At the LDA+U level, YAuO₂ in #194 shows a lowest optical phonon at the zone centre (negative if imaginary) of 25.54 cm⁻¹, a mean electronic relative permittivity of 5.849, a long-wavelength refractive index (mean over directions) of 2.418 and a birefringence (extraordinary less ordinary index) of -0.167.
At the DFT-r2SCAN level, η-carbide Mo₃Mn₃C shows a largest atomic moment of 3.10 μB, a magnetisation of 0.37 T and a size of the spin polarisation at Fermi level of 14 %.
At the PBEsol+DMFT at 600 K with a fixed double counting level, Fe₃N₃H₂ in #8 (double counting: fixed, bands: pbesol, kelvin: 600) shows a magnetic ions' share of the states at the poorer edge of the gap by DMFT, taken as 0 if there is no gap or a wide band sets it of 0.00 % and a mean lasting moment of the Fe atoms by DMFT of 2.67 μB.
According to r²SCAN+rVV10, SrGeO₂ in #59 has a volume of 19.0 Å³ per atom.
At the DFT-r2SCAN level, HfTi₄Zn in #123 shows a calculated band gap of 0.00 eV.
According to r²SCAN+rVV10, C12H8O4Pb in C2/c has a field gradient Vzz (Pb) of -24.1 ×10²¹ V/m² and a field gradient's asymmetry (Pb) of 0.81.
According to DFT-r2SCAN, CaCrZr2N4 in Cmcm has a net moment of 0.00 μB per atom.
At the PET-OMat-S (machine-learned potential) level, Bi₂AsN in #123 shows a bulk modulus of 88 GPa.
According to r²SCAN+SOC, electrons in Pt2SeS in P-4m2 (remark: The undoped crystal's own electrons and holes change the coefficient by 10 μV/K or more up to 10¹⁹ per cm³ at 600 K and up to 10¹⁹ at 900 K, and the second set's often at heavier doping and lower temperature too. Those values hang on the gap, and on giving electrons and holes the same relaxation time. r2SCAN usually makes a gap too narrow. HSE06 gives these bands a gap of 1.38 eV) has a highest power factor over relaxation time (300 K) of 8.0 ×10¹⁰ W/(m K² s), a highest power factor over relaxation time (600 K) of 28 ×10¹⁰ W/(m K² s) and a highest power factor over relaxation time (900 K) of 54 ×10¹⁰ W/(m K² s).
According to DFT-PBEsol, C54 titanium digermanide has a lattice constant a of 5.002 Å, a lattice constant b of 8.525 Å, a lattice constant c of 8.727 Å, a density of 6.894 g/cm³ and a mean distance to the nearest neighbour of 2.607 Å. In the lab, it shows a = 8.618, b = 5.037, c = 8.796 Å (powder XRD, on the paper's own axes) and a density of 6.69 g/cm³ (TiSi2 type, X-ray).
According to DFT-r2SCAN, yttrium indium oxide in #62 has a bulk modulus of 165 GPa.
At the DFT-r2SCAN level, ScZr₂Ga₂ in #127 shows an absorption of a small sphere in water (400 to 700 nm) of 19 μm²/μm³ and an absorption of a small sphere in water (700 to 1350 nm) of 5.4 μm²/μm³.
At the r²SCAN shifted to the HSE06 gap level, Ag2BiZnF8 in P2/m shows a calculated onset above band gap of 0.13 eV, an onset of direct absorption at 10 per μm of 0.59 eV, a direct absorption at 589 nm of 1.1 per μm and an efficiency of an ideal solar cell 0.5 μm thick by direct absorption of 8.9 %.
According to DFT-PBEsol, WAl2Mo2C5 in R3m has an energy of formation of 0.16 eV per atom.
At the r²SCAN with HSE06 band edges level, Mg vacancy in MgSO4 in Cmcm (remark: further charges may be stable) shows a unpaired electrons (charge -1) of 1 and a unpaired electrons (charge -2) of 0.00.
According to DFT-r2SCAN, Ru₂MnAl in #123 has a states at the Fermi level of 0.60 per eV per atom.
At the DFT-HSE06 level, the chalcopyrite MgGeP₂(110)/tetragonal CdSiAs₂(110) heterojunction (remark: not checked against measurements) shows a valence offset (film less substrate) of -0.62 eV and a conduction offset (film less substrate) of 0.00 eV.
At the DFT-r2SCAN level, Er₄Ni₂InGe₄ in #12 shows an electron phonon coupling lambda of 0.27, a three lowest branches share of lambda of 12 %, a superconducting temperature without 4f moments of 0.00 K, a superconducting temperature anisotropic without 4f moments of 0.00 K, a Sommerfeld coefficient with phonon enhancement of 9.1 mJ/(K² mol of formula units) and a states of both spins at Fermi level of 0.28 per eV per atom.
According to DFT-r2SCAN, Y₂NiRu in #225 has a mean Bader basin volume (Y) of 15.0 Å³, a mean Bader basin volume (Ni) of 20.7 Å³ and a mean Bader basin volume (Ru) of 27.2 Å³.
According to r²SCAN+rVV10 shifted to the HSE06 gap, SrErInCl₆ in #163 has a refractive index at 589 nm (across c) of 1.83 and a refractive index at 589 nm (along c) of 1.81.
At the r²SCAN shifted to the HSE06 gap level, BaCrO4 in P21/c shows a refractive index at long wavelengths of 1.99, an electronic permittivity of 3.95, a refractive index at 589 nm of 2.05, a birefringence at long wavelengths of 0.076, a birefringence at 589 nm of 0.085 and a Abbe number of 20. As measured, BaCrO4 (hashemite, Pnma) has a refractive index of 1.96 (at 589 nm, orthorhombic).
At the r²SCAN shifted to the HSE06 gap level, SrBiCuS3 in P21/m shows a calculated onset above band gap of 0.46 eV, an onset of direct absorption at 10 per μm of 3.22 eV, a direct absorption at 589 nm of 0.15 per μm and an efficiency of an ideal solar cell 0.5 μm thick by direct absorption of 12.5 %.
According to DFT-r2SCAN, Ti₃VMo in #11 has a density of 5.96 g/cm³, an energy above competing phases of 8 meV/atom, a cohesive energy of 4.92 eV/atom and a states at Fermi level of 0.97 per eV per atom.
At the r²SCAN+rVV10 level, I4/mmm Sr2TiO4(001) on I4/mmm K2HgO2(001) shows a work of separation of 0.965 J/m², a shortest distance across of 2.46 Å and an interface dipole of 1.98 eV.
According to DFT-r2SCAN, Zr₂MoSi₂ in #127 (remark: metallic, and in good metals electrons carry most of the heat) has a bulk over shear modulus of 1.56, a longitudinal sound speed of 7.01 km/s, a transverse sound speed of 4.12 km/s, a mean sound speed of 4.57 km/s, a Debye temperature of 528 K and a minimum lattice thermal conductivity of 1.3 W/(m K).
According to DFT-r2SCAN, Y₃C₄ in #128 (for T = 300 K) has a median free path (heat carriers) of 36 nm, a median speed (heat carriers) of 3.4 km/s and a median lifetime (heat carriers) of 10 ps.
At the r²SCAN+rVV10 level, wurtzite CdSe in P63mc (at 300 K) shows a median free path (heat carriers) of 71 nm, a median speed (heat carriers) of 1.5 km/s and a median lifetime (heat carriers) of 39 ps.
At the r²SCAN+rVV10 level, Zr6CuSn2 in P-62m shows a net moment of 0.00 μB per atom.
According to DFT-r2SCAN, Ba₂AgAu₂ in #71 has an absorption of a small sphere in water (400 to 700 nm) of 29 μm²/μm³ and an absorption of a small sphere in water (700 to 1350 nm) of 7.8 μm²/μm³.
At the r²SCAN+rVV10 level, ordered Cs₀.₂Na₀.₈Br in #12 shows an electron mass (along b) of 0.35 m_e, an electron mass (at 6° from the normal to the ab plane) of 0.37 m_e and an electron mass (at 6° from a) of 0.39 m_e.
According to DFT-r2SCAN, RhZn₃ in #139 has a colour CIELAB (L*) of 76, a colour CIELAB (a*) of -1, a colour CIELAB (b*) of 11 and a colour CIELAB (C*) of 11.
According to DFT-r2SCAN, LiCd₂InS₄ in #121 has a r2SCAN gap without the coupling of 2.15 eV.